Crystal & Symmetry & System & Theory & Remark & Result & measured \\
\hline
Na2Te & Fm-3m & - & GW (G0W0 from PBE) & - & calculated band gap 3.56 eV & - \\
nitronium nitrate (dinitrogen pentoxide) & P63/mmc & - & the Bethe-Salpeter equation (on r2SCAN's bands) & - & total oscillator strength of the first bright exciton 0.14 per nm³; splitting between the lowest singlet and triplet excitons 310.8 meV; best-polarised oscillator strength of the first bright exciton 0.2 per nm³; binding energy of the lowest singlet exciton by the Bethe-Salpeter equation 1.685 eV; height of the first bright exciton above the lowest singlet 109 meV & - \\
cubic NbPtSn & F-43m & - & r²SCAN & - & largest atomic moment 0.72 μB; magnetisation 0.19 T; size of the spin polarisation at Fermi level 93 %; lead of parallel spins over the best other order 49 meV per magnetic atom & - \\
orthorhombic Sr3AgFe2O8 & Pmm2 & - & r²SCAN & - & density 5.74 g/cm³; energy above competing phases 37 meV/atom; cohesive energy 4.96 eV/atom; states at Fermi level 0.11 per eV per atom & - \\
orthorhombic Cs3PO2S2 & Pnma & gap: G0W0 & G0W0 from r2SCAN & - & calculated least direct gap by G0W0, before the exciton 5.83 eV & - \\
B11 TiCu & - & - & PBEsol & - & formation energy -0.15 eV/atom & formation enthalpy -22.25 kJ/mol (calorimetry) \\
rock-salt magnesium selenide & Fm-3m & +1.8% shear strain between [110] and [001] & GW (G0W0 from PBE) & - & calculated band gap 2.81 eV & unstrained MgSe (zinc blende, F-43m): band gap 4.05 eV (300 K) \\
rhombohedral Ca3Sn4Te7 & R3 & - & r2SCAN+rVV10 & - & density-of-states mass of the electrons 1.61 mₑ; electron mass in the lightest direction 0.26 mₑ; electron mass in the heaviest direction 0.43 mₑ; electrons' distance to the next band at their edge 0.23 eV; density-of-states mass of the holes 0.65 mₑ; hole mass in the lightest direction 0.27 mₑ & - \\
orthorhombic scandium oxyhydroxide & Cmc21 & - & r²SCAN & - & density 3.04 g/cm³; energy above competing phases 8 meV/atom; cohesive energy 5.82 eV/atom & ScO(OH) (orthorhombic, Cmcm): density 3020 kg/m³, or 3.02 g/cm³ \\
fluorite-type barium bromide & - & - & r²SCAN & - & density 4.28 g/cm³; energy above competing phases -830 meV/atom; cohesive energy 4.11 eV/atom & BaBr2 (Pnma): density 4781 kg/m³ (297 K), cohesive energy 275.8 kcal/mol \\
MoSeTe & R3m & sheet, 3 layers & PBE+D3(BJ) & - & cleavage energy 0.68 J/m2 & - \\
rhombohedral rubidium hexafluorobromate & R-3 & - & r²SCAN & - & highest vibration at Γ, without the longitudinal shift 560 cm⁻¹; frequency of the strongest Raman line 428 cm⁻¹; scattering efficiency of the strongest Raman line above 50 cm⁻¹ 185.1 10⁻⁹ per cm and steradian; scattering efficiency of all the Raman lines above 50 cm⁻¹, longitudinal ones aside 457.8 10⁻⁹ per cm and steradian; share of the strongest Raman line in the area of all above 50 cm⁻¹, longitudinal ones aside 40 % & highest zone-centre phonon 564 cm⁻¹ (powder, Raman spectroscopy at room temperature) \\
monoclinic AgMoO2F4 & P2/m & - & r2SCAN+U & - & density 3.89 g/cm³; energy above competing phases 94 meV/atom & - \\
monoclinic ordered Ge0.5Si2.5P2 & C2/m & temperature: 300 & r²SCAN & - & lattice thermal conductivity in its best direction at 300 K by the Boltzmann equation in r2SCAN 62.99 W/(m K); lattice thermal conductivity in r2SCAN at 300 K in the worst direction 6.35 W/(m K); ratio of the lattice thermal conductivity in r2SCAN at 300 K in the best direction to that in the worst 9.9; mean lattice thermal conductivity with one isotope of each element at 300 K by the Boltzmann equation in r2SCAN 35.35 W/(m K); mean width of the phonons, as a share of their frequency, in r2SCAN at 300 K 0.4 %; share of the lattice thermal conductivity that is tunnelling between modes at 300 K by the Boltzmann equation in r2SCAN 0.0 % & - \\
ZrSiO4 & I41/amd & - & r²SCAN & - & electron self-trapping energy 0.57 eV & - \\
rhombohedral AcTh2O4N & R3m & - & r²SCAN & - & net magnetic moment 0.00 μB/atom & - \\
orthorhombic TlInI2 & Amm2 & - & r2SCAN+rVV10 & - & density 6.38 g/cm³; energy above competing phases 0 meV/atom; cohesive energy 2.60 eV/atom & - \\
monoclinic Ca3Lu4O9 & C2/m & - & r²SCAN & - & density 7.45 g/cm³; cohesive energy 6.65 eV/atom & - \\
LaAlSi2 & P-3m1 & - & PBEsol & - & phonon-limited resistivity at 300 K 25.8 μΩ cm & - \\
monoclinic Ac2MgZrO6 & P21/m & - & PBE0 & - & band gap by PBE0 6.16 eV & - \\
tetragonal PrSb2O4I & P4/mmm & - & PBE & - & formation energy -1.79 eV/atom & - \\
orthorhombic MnPtF8 & Imm2 & - & PBE & - & density 5.10 g/cm³; energy above competing phases 1 meV/atom; cohesive energy 3.62 eV/atom & - \\
rhombohedral ReIr3 & R-3 & - & r²SCAN & - & density 22.21 g/cm³; energy above competing phases 77 meV/atom; cohesive energy 7.35 eV/atom; states at Fermi level 0.75 per eV per atom & - \\
triclinic Li9Fe5O14 & P1 & double counting: following, kelvin: 600 & PBEsol+DMFT at 600 K, paramagnetic & - & gap of the paramagnet by DMFT 0.5 eV; paramagnet's largest lasting local moment along one axis by DMFT 4.6 μB; largest instantaneous local moment along one axis by DMFT 4.61 μB & - \\
orthorhombic Sn3ZnO4 & Pmm2 & 2D sheet, 2 layers & MACE-MPA-0+D3(BJ) (machine-learned potential) & - & cleavage energy 0.48 J/m2 & - \\
orthorhombic NbMo3 & Cmmm & - & PBEsol & - & density of states within about 0.2 eV of the Fermi level 0.502 states/eV per atom; mean Fermi velocity 7.164 10⁵ m/s; shear modulus (Hill average) 109.5 GPa; Young's modulus (Hill average) 287.3 GPa; Drude plasma energy (mean over directions) 7.547 eV; resistivity times mean free path, ρλ (mean over directions) 7.535 10⁻¹⁶ Ω m² & - \\
orthorhombic Ni4Bi13I6 & Immm & - & r2SCAN+rVV10 & - & formation energy -0.16 eV/atom & - \\
tetragonal BaAg4Te3 & P4/mmm & - & r2SCAN+rVV10 & - & static dielectric constant 24.5 & - \\
wurtzite boron nitride & - & - & PBEsol & without LO-TO splitting & highest zone-center phonon frequency 1116 cm-1 & BN (hexagonal, AA' stacking, P63/mmc): highest zone-centre phonon 1367 cm⁻¹ (infrared spectroscopy) \\
tetragonal Y5Ni2Tl & I4/mcm & H_i defect & r²SCAN & - & binding energy of one added H atom 1.17 eV; volume that one added H atom takes up -0.4 Å³; change of the cell's net moment with one H atom added 0.00 μB & - \\
D022-TiGa3 & - & - & PBEsol & - & rise of the phonon-limited resistivity with temperature at 300 K 0.37 % per K & - \\
orthorhombic Y2NiZnSi2 & Pmm2 & - & r²SCAN & - & volume 18.9 Å³/atom & - \\